First-principles data

crystal & space group & case & functional & remark & result & measured \\
\hline
ordered Hg$_{0.25}$Cd$_{0.75}$Se & #31 & - & r²SCAN+rVV10 & without LO-TO splitting & ω$_{max}$(Γ) 195 cm^-1 & - \\
CeNaP$_2$Se$_6$ & #14 & - & r²SCAN+rVV10 & - & cell volume per atom 25 Å³ per atom & volume = 25.52 Å³/atom (293 K, diffraction) \\
RuScB$_2$(100) & #62 & - & r2SCAN & - & E$_{surf}$ 2.7 J/m^2 & - \\
ordered Hf$_{0.5}$Zr$_{0.5}$ & #187 & - & r2SCAN & - & spectral reflectance R(λ) at 450 nm 58 %; spectral reflectance R(λ) at 550 nm 63 %; spectral reflectance R(λ) at 633 nm 59 %; spectral reflectance R(λ) at 650 nm 58 % & - \\
TiCuLa$_2$S$_5$ & #36 & 300 K & r2SCAN & - & phononic part of the thermal conductivity 2.9 W/m·K; κ$_{lat}$ without phonon-isotope scattering 3.0 W/m·K; κ$_L$ at 100 nm grain size 1.9 W/m·K; phonon thermal diffusivity D$_{ph}$ 1.6 mm²/s; isochoric heat capacity per unit volume 1.85 MJ/(m³ K); anharmonic linewidth/frequency (heat-capacity-weighted, %) 2.0 & - \\
Sc2AuAl & P4/mmm & - & r2SCAN & - & DOS(E$_F$) (with SOC) 0.52 per eV per atom & - \\
Ag$_6$Fr$_4$S$_5$ & #157 & - & r²SCAN+rVV10 & - & V$_{zz}$(Ag) -22.4 ×10²¹ V/m²; quadrupole asymmetry parameter for silver 0.06 & - \\
BiAl(PO4)2 & C2/m & - & r2SCAN & - & cell volume per atom 12 Å³ per atom & - \\
Zn$_2$IrY$_8$ & #2 & neutral V$_{\mathrm{Zn}}$ center, pure-element reservoirs, 33-atom supercell & HSE06 & doubtful: it includes the strain energy of another functional's geometry & E$_{form}$ 1.4 eV & - \\
RuNbTa$_4$ & #123 & - & r2SCAN & - & cell volume per atom 17 Å³ per atom & - \\
Fe1 Pt1 Zr4 & I422 & - & r2SCAN & - & electronic density of states at the Fermi level N(E$_F$) 0.99 per eV per atom & - \\
Ti$_3$La$_4$O$_{12}$ & #148 & +0.75% isotropic strain within the (0001) plane & r2SCAN & - & E(ε) − E(0) 1.489 meV atom⁻¹; avg. in-plane stress (+ = tension) 2.565 GPa & - \\
CuPt-ordered GaP$_{0.5}$As$_{0.5}$ & - & - & WC & - & calculated E$_g$^dir 0.909 eV & GaP0.5As0.5 (alloy, F-43m): smallest direct gap = 2.04 eV (polycrystal, 1e+17 carriers per cm³, 300 K, electroreflectance) \\
Ga$_2$ZnS$_4$ & #160 & - & r2SCAN & - & calculated bandgap energy 0.0 eV & - \\
Sc3Ru3AsP2 & P-62m & - & r2SCAN & - & spectral reflectance R(λ) at 450 nm 47 %; spectral reflectance R(λ) at 550 nm 45 %; spectral reflectance R(λ) at 633 nm 49 %; spectral reflectance R(λ) at 650 nm 49 % & - \\
a-Si$_{21.6}$B$_9$Ca$_{7.3}$Y$_{2.8}$O$_{41.5}$N$_{17.8}$ & - & - & r²SCAN+rVV10 & a learned potential made the glass & constant-volume specific heat (harmonic approximation, 100 K) 0.247 kJ/(kg K); constant-volume specific heat (harmonic approximation, 150 K) 0.390 kJ/(kg K); constant-volume specific heat (harmonic approximation, 200 K) 0.511 kJ/(kg K); constant-volume specific heat (harmonic approximation, 250 K) 0.612 kJ/(kg K); constant-volume specific heat (harmonic approximation, 300 K) 0.695 kJ/(kg K); constant-volume specific heat (harmonic approximation, 400 K) 0.822 kJ/(kg K) & - \\
TcRb$_2$Br$_5$Cl & #107 & - & r²SCAN+rVV10 & - & mean Bader effective charge Q$_B$ of Rb 0.87 e; mean Bader effective charge Q$_B$ of Tc 1.48 e; mean Bader effective charge Q$_B$ of Br -0.52 e; mean Bader effective charge Q$_B$ of Cl -0.59 e & - \\
V$_2$CaB$_6$ & #71 & - & r2SCAN & - & stiffness matrix element C$_{11}$ 464 GPa; stiffness matrix element C$_{12}$ 88.6 GPa; stiffness matrix element C$_{13}$ 71.2 GPa; stiffness matrix element C$_{22}$ 354 GPa; stiffness matrix element C$_{23}$ 156 GPa; stiffness matrix element C$_{33}$ 424 GPa & - \\
NaGeAs & #156 & - & PET-OMat-S (machine-learned potential) & without LO-TO splitting & ω$_{max}$(Γ) 253 cm^-1 & - \\
Ti3Zn2Al & P2/m & - & r2SCAN & - & electronic DOS in a window of about ±0.4 eV centered on the Fermi energy 0.879 states/eV per atom; maximum phonon frequency at Γ (simulation cell) 353.3 cm^-1 & - \\
MgPt$_3$S$_6$O$_{24}$ & #146 & - & HSE06 & - & ion-clamped dielectric constant 3.44; refractive index 1.85; birefringence Δn 0.020; normal-incidence reflectivity from ε$_∞$ 0.089; electronic polarizability 46.9 Å³ per formula unit & - \\
In$_6$AgSe$_7$ & #148 & - & PBEsol & - & volumetric mass density 6.81 g/cm³; formation energy ΔE$_{cp}$ relative to the most competing phases 23 meV atom⁻¹; Fermi-level density of states 0.29 per eV per atom & - \\
HfW2O8 & C2/m & - & r²SCAN, of the electrons alone, at long wavelengths & relaxed again to a c axis 8% longer than its try's & birefringence Δn 0.169; refractive index 1.913 & - \\
BaB2Se4 & Cccm & - & the RPA on the volume (on r²SCAN's orbitals) & - & V$_{RPA}$ 24.36 Å³ per atom & - \\